Within DFT-PBEsol, antifluorite Mg2Pb is found to have a mean linear thermal expansion coefficient at 300 K of 19.15 10⁻⁶/K, a mean Grüneisen parameter at 300 K of 1.500, a heat capacity at constant pressure at 300 K of 73.44 J/(mol K) and an entropy at 298.15 K of 114.21 J/(mol K). In experiments on it, the linear thermal expansion coefficient is 21.5 10⁻⁶/K (298 K), the heat capacity is 72.43 J/(mol K) (300 K) and the standard entropy is 119.2 J/(mol K) (cubic, 298 K).

B1 KH was studied in DFT-PBEsol (remark: doubtful), where its mean linear thermal expansion coefficient at 300 K equals 34.18 10⁻⁶/K, its mean Grüneisen parameter at 300 K equals 1.099, its heat capacity at constant pressure at 300 K equals 38.76 J/(mol K) and its entropy at 298.15 K equals 49.74 J/(mol K). Measurements on KH (Fm-3m) find a linear thermal expansion coefficient of 31.9 10⁻⁶/K (295 to 543 K, in situ synchrotron powder XRD) and a heat capacity of 37.91 J/(mol K) (B1, 298 K).